DFT results

1. Mg4CoSn [Immm]: r²SCAN heat of formation 0.0 eV atom⁻¹
2. LiLaMg11 [C2/m]: r²SCAN imaginary part of the interband dielectric function at 3 eV 7.8, imaginary part of the interband dielectric function at 5 eV 1.3
3. Ag2InGaTe4 [I-4], at 2 GPa: PET-OMat-S (machine-learned potential) lowest zone-centre optic mode frequency (negative when imaginary) 21.81 1/cm
4. Ca2GaGeN [P21/m], 300 K: r²SCAN median vg of heat-carrying phonons along the κ_max direction 2.2 km s⁻¹, κ-weighted median phonon lifetime for transport along the most conductive direction 8.3 ps
5. ordered Ta3W0.5Mo0.5 (100) [I4/mmm], 11.4 Å thin film: HSE theoretical energy band gap 0.0 eV
6. ScIrCuSi2 [I-4m2]: r²SCAN bulk modulus B 160 GPa
7. Os(0001)/Si3N4(0001) (α-silicon nitride structure): r2SCAN+rVV10 (remark: this method failed its lab check) work of separation 2.00 J m⁻², min(W_sep, 2γ_metal) 2.00 J m⁻², contact angle 117 °
8. SrAuAl4 [Cmcm]: r²SCAN (remark: metallic, and in good metals electrons carry most of the heat) bulk modulus divided by modulus of rigidity 1.48, longitudinal wave speed cL 5.07 km s⁻¹, transverse sound velocity 3.02 km s⁻¹, average sound velocity 3.34 km s⁻¹, Debye temperature θD 365 K, minimum phonon thermal conductivity 0.83 W/m-K
9. Ag4CuSn3Se8 [C2/m]: r²SCAN average Bader volume of Ag 19.4 Å³, average Bader volume of Cu 13.3 Å³, average Bader volume of Sn 19.3 Å³, average Bader volume of Se 25.8 Å³
10. YCuSnSe3 [P21/m]: r2SCAN+rVV10 n(Se 4p) per atom summed over filled states 4.7, centroid of the occupied Se 4p PDOS (E_VBM = 0) -2.98 eV
11. Sm2Bi2Ti3O12 [I4/mmm]: HSE (remark: 4f levels left out) theoretical minimum direct band gap 4.00 eV
12. Ta12RhAuSb2 [Pmm2]: r2SCAN+SOC cell volume per atom 18 Å³/atom
13. Cu(H2PO2)2 [Pbca]: r2SCAN+rVV10 theoretical minimum direct band gap 1.89 eV
14. Rb2MnS2 [Ibam]: r2SCAN+rVV10 root mean square displacement (RMSD) of Rb along the crystallographic a axis at 298 K 0.157 Å, rms vibrational amplitude of Rb in the b direction at 298 K 0.155 Å, rms vibrational amplitude of rubidium in the c direction at 298 K 0.143 Å, root mean square displacement (RMSD) of Mn along the crystallographic a axis at 298 K 0.126 Å, rms vibrational amplitude of Mn in the b direction at 298 K 0.130 Å, rms vibrational amplitude of manganese in the c direction at 298 K 0.115 Å
15. C10H12Br6N4O [Fdd2]: r2SCAN+rVV10 shifted to the HSE06 gap refractive index along the a axis at 589 nm 1.71, RI at 589 nm (along b) 2.01, index of refraction along c at a wavelength of 589 nm 1.84
16. CoPaO4 [P4/nbm]: r2SCAN+U average electron effective mass 7.90 mₑ
17. 2H-AgAlO2, silver vacancy (VAg), in equilibrium with the host's decomposition products: r2SCAN with HSE06 band edges formation energy in the 0 charge state with the Fermi level at the valence band maximum 2.14 eV, formation energy in the -1 charge state with the Fermi level at the valence band maximum 2.28 eV
18. Cs2UO4 [I4/mmm]: r²SCAN centre of the most intense infrared absorption band 385 1/cm, IR intensity of the most intense mode 3507 km/mol, total IR intensity 6556 km/mol, frequency of the highest polar LO mode 757 1/cm
19. Ba2TaO3N [Cmcm], (100) surface, ending in BaO over TaON: r²SCAN average surface stress (fxx + fyy)/2 (positive in tension) 1.0 N/m
20. BaTb2Mn2O7 [C2/m]: r2SCAN+U charge-current spin polarization Pj 100 %
21. NaLi3Sr2S4 [Cm]: PET-MAD-S 1.6 (machine-learned potential) G_Hill 28.05 GPa, modulus of elasticity (Hill average) 69.70 GPa, Poisson's ratio (Hill) 0.242, longitudinal wave velocity of the polycrystalline aggregate 5.551 km s⁻¹, transverse elastic wave velocity in the polycrystal 3.237 km s⁻¹, Debye temperature derived from elastic moduli 384.2 K
22. K2SnCl6(111) covered by NbP(101), coincidence cell 3: r2SCAN+rVV10 closest atomic contact across the interface 2.57 Å, interfacial dipole energy -0.0689 eV
23. Ta4Ir [I4/m]: r²SCAN nearest-neighbour Ta–Ir distance 2.80 Å
24. FePd3 [P63/mmc]: r²SCAN N(EF) 0.45 per eV per atom
25. Tl3Ce2NpS6 [C2/m]: r2SCAN+rVV10 (remark: One compound that might be among its lowest competing phases, CeNpS3 (from Alexandria, space group Pnma, with 20 atoms in its primitive cell), went uncalculated, so the energy above the hull may be too low) energy above hull (E_hull) 2 meV atom⁻¹
26. Gd4Co3Ga16 [P4/mmm]: r²SCAN net magnetic moment μ 0.0 μB/atom
27. FeNi4 [I4/m]: GGA-PBEsol DOS near EF (about ±0.4 eV) 1.169 states/eV per atom, spin polarization near the Fermi level -55.72 %, largest single-site spin moment (m_max) 2.687 μB
28. HfGaGe (021) [Cmcm]: r²SCAN surface energy γ 1.4 J m⁻²
29. K3NbTeS3 [Pm]: an optimally tuned hybrid (PBE-based) tuned percentage of short-range HF exchange 26.2 %, spread of the Wannier function used for tuning 3.25 Å²
30. Zr6PtBi2 [P-62m]: HSE theoretical energy band gap 0.0 eV
31. Na4NpO5 [I4/m], 300 K: r²SCAN third- to second-order force ratio F3/F2 in percent at classical thermal displacements 16, percent 4-phonon contribution to τ⁻¹ of heat-carrying phonons 14, 100 × κC/(κP + κC) 5
32. Pd6AlSn2 [P-62m]: r²SCAN (remark: metallic, and in good metals electrons carry most of the heat) bulk modulus divided by modulus of rigidity 4.10, longitudinal wave speed cL 4.30 km s⁻¹, transverse sound velocity 1.85 km s⁻¹, average sound velocity 2.09 km s⁻¹, Debye temperature θD 245 K, minimum phonon thermal conductivity 0.69 W/m-K